[rev-vdW-DF2] BaCI (P21/c): formation energy = -0.88 eV/atom
[DFT (r2SCAN)] PbCsF3 (Pna21): density = 5.96 g/cm³, cohesive energy = 3.93 eV/atom [measured: PbCsF3 (Pm-3m): density 6 g/cm³]
[DFT (r2SCAN)] Sn2La3Si (Cmcm): formation energy = -0.84 eV/atom
[DFT (LDA)] Nb (Im-3m), under an applied pressure of 20 GPa: volume = 15.9 Å³/atom [measured: Nb (Im-3m) at ambient pressure: volume 18.07 Å³/atom (diffraction)]
[DFT (r2SCAN)] CuThGeP (P4/nmm): magnetic moment = 0.00 μB/atom
[r2SCAN (on a learned potential's structures, which DFT didn't relax again where its forces were small, with any size correction from that potential's own relaxations)] Y2Ca5Se8 (Immm), ion: Ca, by: vacancy, directions: 3: migration barrier for Ca by vacancies in all three directions = 1.51 eV
[DFT (r2SCAN)] ThCs2I3Cl3 (P1): density = 4.16 g/cm³, energy above competing phases = 9 meV/atom, cohesive energy = 3.73 eV/atom
[DFT (r2SCAN)] VRbTeO6 (P41) (remark: without LO-TO splitting): highest zone-center phonon = 919 cm-1